First-principles data

When NdMg$_4$Ga$_2$ in P4$_2$/mnm is calculated with DFT (r2SCAN), the formation enthalpy is -0.32 eV per atom. We ran DFT (PBEsol) on NiAu$_2$ in Cmcm (remark: doubtful: it relaxed to a cell whose proportions differ from the given one's by over 8%) and found that its formation enthalpy is 0.07 eV per atom. When La$_2$N in R$\bar{3}$m is calculated with DFT (PBEsol), the formation enthalpy is -0.94 eV per atom. We ran DFT (r2SCAN) on Ba$_5$CaP$_3$ in P31m and found that its formation enthalpy is -1.02 eV per atom. We ran r2SCAN+rVV10 on (H$_3$O)$_8$CuSn$_4$Cl$_{23}$·32H$_2$O in P1 and found that its formation enthalpy is -1.07 eV per atom. We ran DFT (r2SCAN) on SrPtS3 in Pnma and found that its formation enthalpy is -1.21 eV per atom. We ran DFT (r2SCAN) on Ca3AtO6 in R-3 and found that its formation enthalpy is -2.19 eV per atom. We ran DFT (r2SCAN) on BaNiTe3 in C2/m and found that its formation enthalpy is -0.93 eV per atom. We ran DFT (r2SCAN) on Zn$_9$O$_8$F$_2$ in P$\bar{4}$m2 and found that its formation enthalpy is -1.75 eV per atom. We ran RPA@r2SCAN on Sr$_3$SnS in Pm$\bar{3}$m and found that its formation enthalpy is -1.25 eV per atom. We ran RPA@r2SCAN on Ti$_3$VAl$_2$C$_2$ in P3m1 and found that its formation enthalpy is -0.69 eV per atom. When Cs2CdSi in Cmcm is calculated with DFT (r2SCAN) (remark: doubtful: it includes the strain energy of another functional's geometry), the formation enthalpy is -0.07 eV per atom. When RaPbBr$_4$ in P4/mmm is calculated with r2SCAN+rVV10, the formation enthalpy is -1.73 eV per atom. When aluminum chloride in C2/m is calculated with HSE06+D3, the formation enthalpy is -1.76 eV per atom. Experimentally, it has a formation enthalpy of -704.3 kJ/mol (298.15 K, evaluated thermochemical table). When K$_2$PrInI$_6$ in R3 is calculated with r2SCAN+rVV10, the formation enthalpy is -1.40 eV per atom. We ran DFT (r2SCAN) on SrInGa in C2/m and found that its formation enthalpy is -0.56 eV per atom. We ran DFT (PBEsol) on ScRh$_3$C in Pm$\bar{3}$m and found that its formation enthalpy is -0.54 eV per atom. We ran DFT (r2SCAN) on La$_6$Ni$_6$P$_{16}$S in R3m and found that its formation enthalpy is -1.02 eV per atom. We ran DFT (r2SCAN) on Rb$_2$SCl$_4$Br$_2$ in I4/mmm and found that its formation enthalpy is -1.14 eV per atom. When PbThTe$_3$ in P2$_1$/m is calculated with r2SCAN+rVV10, the formation enthalpy is -1.03 eV per atom. When Y4Pt3Ga16 in P4/mmm is calculated with DFT (r2SCAN), the formation enthalpy is -0.67 eV per atom. When Y4AuGe8 in Pmm2 is calculated with DFT (r2SCAN), the formation enthalpy is -0.62 eV per atom. We ran hybrid DFT (HSE06) on Cd$_3$ZnS$_3$Se in Amm2 (remark: doubtful: it includes the strain energy of another functional's geometry) and found that its formation enthalpy is -0.75 eV per atom. When InAuO$_2$ in P6$_3$/mmc is calculated with rev-vdW-DF2, the formation enthalpy is -1.11 eV per atom. We ran rVV10 on C$_2$H$_5$F$_6$N$_2$As in P2$_1$/c and found that its formation enthalpy is -1.13 eV per atom. When Y$_2$NiIn$_2$Sn$_4$ in Cmmm is calculated with DFT (r2SCAN), the formation enthalpy is -0.48 eV per atom. When SrLu$_3$AlSiO$_9$ in P2$_1$/c is calculated with DFT (r2SCAN), the formation enthalpy is -3.55 eV per atom. We ran optB88-vdW on GaAl$_7$N$_4$As$_4$ in R3m (remark: doubtful: it includes the strain energy of another functional's geometry) and found that its formation enthalpy is -0.65 eV per atom. We ran DFT (r2SCAN) on BaSrSn2S4 in P2/m and found that its formation enthalpy is -1.38 eV per atom. When Nb2AlMo in P4/mmm is calculated with RPA@r2SCAN, the formation enthalpy is -0.17 eV per atom. When Sr$_4$V$_2$O$_4$(Se$_2$O$_5$)(SeO$_3$)$_4$ in Fdd2 is calculated with DFT (r2SCAN), the formation enthalpy is -1.92 eV per atom. We ran hybrid DFT (HSE06) on Zn$_2$ZrON$_2$ in P6$_3$mc and found that its formation enthalpy is -1.19 eV per atom.